DFT results

hexagonal La-Cu compound LaCu$_{2}$ [P6/mmm, No. 191], under uniaxial strain of +2.4% in the [0001] direction, other dimensions fixed by DFT-PBEsol -> bulk resistivity × MFP, basal plane 9.683 10⁻¹⁶ Ω m², (ρλ)_c 16.20 10⁻¹⁶ Ω m², elastic strain energy 2.878 meV/atom, longitudinal stress in uniaxial tension (+) or compression (−) 1.768 GPa
orthorhombic scandium aluminum nitride (Sc$_{3}$AlN$_{4}$) [Imm2, No. 44] by DFT-PBEsol -> polycrystalline shear wave velocity 4.507 km s⁻¹, elastic-constant Debye temperature T$_{D}$ 649.6 K
tetragonal Nb$_{3}$CN$_{2}$ [I4/mmm, No. 139] by DFT-r2SCAN -> incompressibility 290 GPa
tetragonal potassium barium niobium oxide (KBa$_{2}$NbO$_{5}$) [I4/mcm, No. 140] by DFT-r2SCAN -> theoretical smallest direct gap 2.45 eV
cubic iron chromium silicide (Fe$_{2}$CrSi) [Fm$\bar{3}$m, No. 225] by DFT-r2SCAN -> maximum local magnetic moment 1.98 Bohr magnetons, volume magnetization μ$_{0M}$ 0.00 T, energy gain of the FM state over the most stable alternative spin configuration -21 meV per magnetic atom [lab value: saturation moment per atom = 0.525 μB (polycrystal, 5 K, SQUID magnetometry)]
monoclinic SnSSe [Cm, No. 8], 2D sheet, thickness of 2 layers by DFT-HSE06 -> theoretical E$_{g}$ (direct) 1.580 eV
Nb2O3BrCl3 [Pna21], no spin by DFT-r2SCAN -> volume per atom 25.0 Å^3/atom
alpha′-Ag$_{3}$In [Pm$\bar{3}$m, No. 221] by PET-OMAD-S (machine-learned potential) -> volume per atom 17.8 Å^3/atom [lab value: volume = 17.79 Å³/atom (diffraction)]
orthorhombic La$_{3}$NF$_{6}$ [Imm2, No. 44] by DFT-HSE06 -> theoretical smallest direct gap 4.17 eV
orthorhombic calcium magnesium phosphide (Ca$_{2}$MgP$_{2}$) [Cmc2$_{1}$, No. 36] by r²SCAN+rVV10 -> density ρ 2.37 g/cm³, formation energy with respect to competing phases -12 meV/atom, cohesive energy E$_{c}$ 3.92 eV per atom
ZnSiN2 [P3m1], +1% biaxial strain in the (0001) plane by PBEsol+U -> hole conductivity effective mass (directional harmonic mean) 0.705 mₑ, elastic strain energy 2.410 meV/atom, mean in-plane stress σ$_{∥}$ (positive = tensile) 4.165 GPa
tetragonal palladium lead antimonide (Pd$_{5}$Pb$_{2}$Sb) [I4/mcm, No. 140] by a learned potential, on a structure that the potential relaxed and DFT didn't -> volume of the MLFF-optimized structure without DFT optimization 18.18 Å^3/atom, formation energy from a machine-learning potential on its own relaxed structure without DFT relaxation -0.249 eV per atom, ML-potential decomposition energy (negative if stable, structure relaxed by the potential and not by DFT) 167 meV/atom
NaMgBeF5 [C2/c] by DFT-r2SCAN -> net spin moment 0.00 μB/atom
rock-salt LiCl [Fm$\bar{3}$m, No. 225], external pressure of 5 GPa by r²SCAN+D3(BJ) -> volume per atom 14.7 Å^3/atom [lab value: LiCl (Fm-3m) at ambient pressure: volume = 17.00 Å³/atom (diffraction)]
monoclinic Ca$_{2}$Cu(AsO$_{4}$)$_{2}$·2H$_{2}$O [P2$_{1}$/c, No. 14] by DFT-r2SCAN -> ΔH$_{f}$ -1.74 eV per atom
TiMo2Al [P4/mmm] by DFT-PBEsol -> density ρ 7.209 g/cm³, avg. NN distance r$_{NN}$ 2.625 angstrom, lattice parameter a 3.310 angstrom, c 5.608 angstrom, mean bond length between the Mo site and its 14 nearest neighbours 2.907 angstrom